DFT (r2SCAN) run on Ta4NiSi (P4/mcc) finished: density = 14.23 g/cm³, cohesive energy = 7.30 eV/atom, states at Fermi level = 0.69 per eV per atom
PET-OMat-S (machine-learned potential) run on Ge4SnSiN8 (R3m) finished: bulk modulus = 209 GPa
DFT (r2SCAN) run on Ba8Pt3P3 (R3) finished: net moment = 0.00 μB/atom
DFT-PBEsol run on yttrium gallium nitride (YGaN2) (P-4m2), biaxially strained by +0.75% in the (110) plane finished: hole mass (harmonic mean over directions) = 1.374 m_e, shear modulus (Hill average) = 32.68 GPa, Young's modulus (Hill average) = 90.74 GPa, energy relative to the unstrained cell = 0.535 meV/atom, mean in-plane stress, positive in tension = 0.801 GPa
MACE-MPA-0+D3(BJ) (machine-learned potential) run on 4H-SnS2, ultrathin sheet, 3-layer finished: cleavage energy = 0.38 J/m2
DFT (LDA) run on NaYGe2N4 (I-4) finished: volume = 12.2 Å³/atom
r2SCANh run on beryllium indium iridium sulfide (Be4In5Ir3S16) (P2_1/c) finished: calculated least direct gap = 2.24 eV, calculated band gap with spin-orbit coupling = 2.21 eV, density = 5.36 g/cm³, energy above competing phases = 15 meV/atom
DFT (r2SCAN) run on rhombohedral double perovskite Ba2BiSbO6 finished: energy of formation = -2.24 eV/atom
WC run on lithium yttrium sulfide (LiYS2) (R-3m) finished: mean electron mass = 0.43 m_e
DFT (r2SCAN) run on B2 MgLa (Pm-3m), -1% uniaxial strain along [001] finished: volume = 31.5 Å³/atom; vs experiment: unstrained MgLa (Pm-3m): volume 31.05 Å³/atom (diffraction)
r2SCAN run on GaSb doped to 10^20.37 cm⁻³ with zinc, grown at 700 °C in 10^−1 bar of hydrogen with the anion chemical potential a fraction 1 of the way from the anion-poor to the anion-rich limit, and subsequently annealed at 400 °C (remark: in holes, at the solubility limit) finished: log10 of the doping limit per cm³ = 20.80
DFT (r2SCAN) run on LiLuSi (P-62m) finished: net moment = 0.00 μB/atom
DFT (r2SCAN) run on intermetallic Mg3Hg2 (P4/mbm) finished: density = 7.27 g/cm³, energy above competing phases = 29 meV/atom, cohesive energy = 1.41 eV/atom, states at Fermi level = 0.31 per eV per atom
r2SCAN+D3(BJ) run on lithium silver indium sulfide (LiAgIn2S4) (I-4) finished: energy of formation = -0.91 eV/atom
DFT (r2SCAN) run on Ru: the Ru(0001) surface with 1 C and 3 O added, structure 33672b finished: energy from the start = -0.65 eV
DFT (r2SCAN) run on calcium iridium antimonide (CaIrSb) (Pnma) finished: density = 9.07 g/cm³, cohesive energy = 4.68 eV/atom, states at Fermi level = 0.47 per eV per atom
HSE (33% exact exchange) defect energies with mass action run on 10^18.3 cm⁻³ Li-doped ZnTe from growth at 1000 °C and anion share 0.95 finished: log10 of the holes per cm³ = 18.33, supersaturation = -0.714 eV
LAK run on MoWSi2C4 (P3m1), superlattice with 1/1 periodicity (remark: doubtful: it includes the strain energy of another functional's geometry) finished: energy of formation = 0.31 eV/atom
DFT (LDA) run on Li2AgGe (F-43m) finished: volume = 14.1 Å³/atom; vs experiment: Li2AgGe (R-3m): volume 15.20 Å³/atom (150 K, diffraction)
MACE-MPA-0 (machine-learned potential) run on gamma TiAl, external pressure of 15 GPa finished: lowest optical phonon at the zone centre (negative if imaginary) = 275.4 cm⁻¹
hybrid DFT (HSE06) run on cesium chromium fluoride (Cs2CrF4) (P4/mmm) finished: net moment = 0.00 μB/atom
DFT (r2SCAN) run on lutetium iron boride (LuFeB4) (Cmmm) (remark: the magnetic order is undecided) finished: net moment = 0.24 μB/atom
PBEsol+D3(BJ) run on SnGe3O8 (Immm) finished: calculated band gap = 0.71 eV
DFT (r2SCAN) run on FeSbSe (P21/c) finished: volume = 18.0 Å³/atom